Simulation summary

SevenNet-0 (machine-learned potential) gives Mg2Sc6NO (Fm-3m) a volume per atom of 18.1 Å^3/atom.

vdW-DF-cx predicts that AgBiP2Se6 (#148) has a volume per atom of 24.9 Å^3/atom. As measured, it has a volume of 25.30 Å³/atom (293 K, diffraction).